crystal; symmetry; functional; CP (r²SCAN, T = 300 K) [J/(mol K)]; expt.
olivine Cd2GeO4; -; r2SCAN, quasi-harmonic to first order, at constant pressure, with the electrons' part, if any; 140.0; -
orthorhombic BeSiN2; Pna21; r2SCAN, quasi-harmonic to first order, at constant pressure, with the electrons' part, if any; 51.2; -
andalusite (Al2SiO5); -; r2SCAN, quasi-harmonic to first order, at constant pressure, with the electrons' part, if any; 124.0; heat capacity 122.6 J/(mol K) (298.15 K, evaluated compilation)
V3Cr3Al2; Ia-3d; r2SCAN, quasi-harmonic to first order, at constant pressure, with the electrons' part, if any; 184.8; -